Computed values

r2SCAN meta-GGA gives Ca2CuIn (space group P4/mmm) a cell volume per atom of 25 Å^3/atom.

r2SCAN meta-GGA gives WAlP (space group I4mm) (remark: metallic, and in good metals electrons carry most of the heat) a bulk-to-shear modulus ratio of 1.20, a longitudinal sound velocity of 6.39 km s⁻¹, a shear-wave speed c_s of 4.02 km s⁻¹, an average elastic wave velocity v_m of 4.42 km s⁻¹, a Debye temperature θ_D of 547 K and a minimum lattice thermal conductivity κ_min of 1.4 W/(m K).

RPA@r²SCAN predicts that LiNbIrAl (space group P4/nmm) has a configurational energy (F-43m ordering taken as zero) of 218.2 meV per atom.

r²SCAN + spin-orbit coupling gives ZnAlF5 (space group Immm) a valence-band spin splitting of 0.00 meV, an α (VB spin splitting) of 0.00 eV Å, a conduction-band spin splitting of 0.00 meV and a conduction-band spin-splitting constant α of 0.00 eV Å.

r2SCAN meta-GGA gives Rb2Pu(PO4)2 (space group P-3) a magnitude of the spin contribution to the plutonium magnetic moment in the presence of SOC of 3.41 μ_B and a total m_s (with SOC) of 3.84 μB per formula unit.

HSE06+D3(BJ) predicts that C7H5Br2NO2 (space group P-1) (at 2 GPa) (remark: doubtful) has a CBM effective mass of 4.27 m_e.

r2SCAN meta-GGA predicts that Y2NiAu (space group P2_1/m) has an incompressibility of 86 GPa.

r2SCAN meta-GGA gives Ca5CuGa4 (space group P4/mmm) an electronic density of states at the Fermi level N(E_F) of 0.47 per eV per atom.

r2SCAN meta-GGA gives barium monoaluminate (BaAl2O4) (space group C2) (-2.4% [001] uniaxial strain) (remark: doubtful) a strain-induced change in total energy of 5.324 meV per atom and an applied uniaxial stress (σ > 0 for tension) of -4.048 GPa.

r2SCAN meta-GGA gives TiTa2N4 (space group R-3m) a cell volume per atom of 10 Å^3/atom.

r²SCAN+rVV10 predicts that ZnIn2Cl8 (space group C2/m) has a calculated energy band gap of 3.4 eV.

MACE-MPA-0 (machine-learned potential) predicts that AgTeO3 (space group P2_1/m) has a lowest zone-center optical phonon frequency (negative if imaginary) of 25.14 cm-1.

HSE06 hybrid DFT gives Nb_Mo in Bi10Mo3O24 (space group C2) (4c position, (x, y, z) = (0.13, 0.96, 0.93)) an ε(+/−) − E_v of 0.73 eV and an E_c − ε(+/−) of 3.09 eV.

r²SCAN+rVV10 gives Cs2Te5 (space group Cmcm) (calculated at 300 K) a phonon frequency below which 50% of the heat is carried for a grain size of 100 nm of 27 cm-1 and a phonon frequency below which 90% of the heat is carried for a grain size of 100 nm of 69 cm-1.

r²SCAN+rVV10 predicts that SbClF8 (space group P-1) has a cell volume per atom of 14 Å^3/atom. Measurements on it find a volume of 15.63 Å³/atom (diffraction).

MS2 predicts that Pb7Bi4Se13 (space group C2/m) has an E_f of -0.4 eV/atom.

HSE06 hybrid DFT gives the (Mg_Hf–Sc_Hf) defect complex in baddeleyite-type hafnia (remark: the host may rearrange around Mg_Hf–Sc_Hf(+2); the host may rearrange around Mg_Hf(+2); the host may rearrange around Sc_Hf(+1)) a binding energy E_b (positive if bound) for Fermi level at the host's own trapped hole's level of 0.63 eV.

r²SCAN + spin-orbit coupling gives La2ZnPdO6 (space group P2_1/c) a S_undoped(900 K) of -700 μV K⁻¹.

HSE06 hybrid DFT gives a neutral Te vacancy (site 3 of 6) in Sc2Te3 (space group P-1) (40-atom cell) a calculated width of the largest electronic gap close to E_F of 1.078 eV and a calculated HOMO-LUMO energy gap ΔE_HL of 0.000 eV.

r2SCAN meta-GGA gives MgZr6Bi (space group Amm2) an interband imaginary permittivity ε″ at 3 eV of 15 and an interband imaginary permittivity ε″ at 5 eV of 7.8.

SCAN gives Na3MoO4Cl (space group P4/nmm) an E_f of -2.2 eV/atom.

r²SCAN+rVV10 predicts that I-4 Zr3Te(110) on Fd-3m Mg2GeO4(110) (remark: this method failed a lab check: work of separation) has an ideal work of separation of 3.32 J/m2.

DD-RSH-CAM predicts that zinc-blende CdTe (space group F-43m) (-1% biaxial strain in the (110) plane) has a calculated direct gap E_g,dir of 1.722 eV. In experiments on unstrained CdTe (zinc blende, F-43m), the band gap is 1.5 eV.

r2SCAN meta-GGA predicts that NaMnP (space group P4/nmm) (calculated at 600 K) has a κ_lat (a axis) of 3.4 W/(m K), a b-axis lattice thermal conductivity of 3.4 W/(m K) and a c-axis lattice thermal conductivity of 1.5 W/(m K).